crystal, space group, case, method, cell volume per atom [Å^3/atom], measured
monoclinic Hf3S4Te2, C2/m, -, rVV10, 26.8, -
Be2GaAl3O8, P21/c, -, r²SCAN, 8.3, -
tetragonal NbV5Ir2, P-4m2, -, HSE06, 13.9, -
tetragonal TaSbO5, P4/n, -, r²SCAN, 13.4, -
triclinic CH3F2NOS, P-1, at a pressure of 0.5 GPa, rVV10, 10.7, -
monoclinic CrPa(PO4)2, C2/m, -, r2SCAN+U, 12.4, -
rhombohedral Zr3BeB5, R32, -, r²SCAN, 10.7, -
orthorhombic WAlCN, Pnnm, -, r²SCAN, 9.4, -
tetragonal TiNiSb, P4/nmm, -, HSE06, 16.4, TiNiSb (F-43m): volume = 16.92 Å³/atom (diffraction)
cubic FeZn6, Fm-3m, +2% equibiaxial strain in (111), MACE-MPA-0 (machine-learned potential), 15.3, -
cubic Co4CuSe8, F-43m, uniaxial strain ε = -1.2% along [001], vdW-DF3-opt1, 18.0, -
monoclinic Sr5CaO6, C2/m, -, PBEsol, 16.4, -
orthorhombic I, -, -, HSEsol, 41.1, "volume = 41.15 Å³/atom (100 K, diffraction)"
Zr6Mn7, C2/m, -, r2SCAN+rVV10, 17.6, -
rhombohedral Ca2MnRh3, R-3m, -, PBEsol, 17.2, -
orthorhombic Zn2InGa4, Immm, -, r²SCAN, 18.3, -